First-principles data

Formula  Space group  System  Method  Remark  Atomic volume [Å3/atom]  measured
Sc2CrN3  C2/m  -  HSE06  doubtful: the cell isn't fully relaxed  11  -
C6H16O14  P-1  -  MACE-MPA-0+D3(BJ) (machine-learned potential)  -  8  volume 7.50 Å³/atom (295 K, diffraction)
Pd$_4$TiHf$_2$P$_4$  #6  uniaxial strain ∥ [001]: -1.5%  PBEsol  -  16  -
BaB$_2$F$_8$  #164  -  r2SCAN+rVV10  -  13  BaB2F8 (C2/m): volume 12.61 Å³/atom (200 K, diffraction)
TcTl$_2$Br$_2$Cl$_4$  #139  -  r2SCAN+rVV10  -  27  -
open-framework Si (Si24)  -  uniaxial strain ∥ [010]: +0.8%  SevenNet-l3i5 (machine-learned potential)  -  22  unstrained Si (Fd-3m): volume 20.02 Å³/atom (298 K, diffraction)
InYLa$_2$C  #123  -  r2SCAN  -  27  -
Ta$_2$Ag$_2$Se$_5$S  #8  uniaxial strain ∥ [010]: -1%  r2SCAN  -  21  -
TiNbTaBa$_3$O$_9$  #156  -  PBEsol  -  13  -
AlCuSc$_3$  #63  -  r2SCAN  -  20  -
Ir$_2$Mg$_5$Y  #71  -  r2SCAN  -  20  -
C$_{12}$H$_{21}$BrO$_3$  #2  -  r2SCAN+rVV10  -  8  -